Calculated properties

formula & space group & system & method & mean atomic volume [Å³/atom] & lab value \\
\hline
Zr$_{3}$Ta$_{2}$Ga$_{3}$ & P6$_{3}$/mcm & - & DFT-r2SCAN & 18.8 & - \\
Sc$_{12}$Ni$_{6}$In & Im$\bar{3}$ & - & DFT-r2SCAN & 19.3 & - \\
kyanite (Al$_{2}$SiO$_{5}$) & - & biaxial ε$_{∥}$ = -1.2%, (100) plane & DFT-PBEsol & 9.1 & unstrained Al2SiO5 (P-1): volume 9.14 Å³/atom (diffraction) \\
NbVO$_{4}$ & P$\bar{4}$2$_{1}$m & - & r2SCAN+U & 11.1 & - \\
Sc$_{2}$FePtC & P4/mmm & - & DFT-r2SCAN & 15.0 & - \\
C5FeSe5 & C2/c & - & rVV10 & 24.3 & - \\
Sc2GeSe4 & R-3m & - & DFT-r2SCAN & 24.4 & - \\
MoCu$_{3}$RuNi$_{3}$ & Aem2 & - & DFT-PBEsol & 11.8 & - \\
La$_{2}$Pd$_{4}$As$_{3}$P & P$\bar{4}$m2 & - & DFT-r2SCAN & 19.3 & - \\
Ba2Cu2USe5 & C2/m & - & r2SCAN+rVV10 & 25.8 & - \\
LuAu$_{2}$ & P6/mmm & - & DFT-PBEsol & 19.9 & - \\
YMgPd5P2 & P4/mmm & - & DFT-r2SCAN & 15.8 & - \\
MgLi2SiS4 & I-42m & - & DFT-HSE06 & 19.9 & - \\
BaAuSn$_{2}$As & Cmcm & - & r2SCAN+rVV10 & 28.4 & - \\
CrFe$_{2}$Ni$_{9}$ & P4/mmm & - & DFT-PBEsol & 10.6 & - \\
SrAgAuAl$_{3}$ & P6$_{3}$/mmc & - & MS-PBEl & 20.2 & - \\
CsHgNO$_{3}$Cl$_{2}$ & P6$_{3}$/mmc & biaxial ε$_{∥}$ = +0.5%, (10$\bar{1}$0) plane & DFT-r2SCAN & 21.9 & - \\
FrLuMo$_{2}$O$_{8}$ & P$\bar{3}$m1 & - & r2SCAN+U & 21.6 & - \\
In$_{2}$Al$_{2}$As$_{3}$Sb & R3m & - & DFT-r2SCAN & 27.1 & - \\
Ag$_{2}$Zn$_{2}$In$_{2}$TeSe$_{5}$ & P1 & - & PET-OMat-S (machine-learned potential) & 28.1 & - \\
SbB$_{3}$As$_{4}$ & P$\bar{4}$m2 & - & DFT-PBEsol & 16.9 & - \\
HfTiNi2Si8 & P2/m & - & HSEsol+SOC & 14.6 & - \\
AgCuAl$_{2}$Te$_{4}$ & I$\bar{4}$ & biaxial ε$_{∥}$ = +1%, (100) plane & optB88-vdW & 30.5 & - \\
Cu$_{2}$Au$_{4}$Ge & Cmmm & - & DFT-r2SCAN & 16.5 & - \\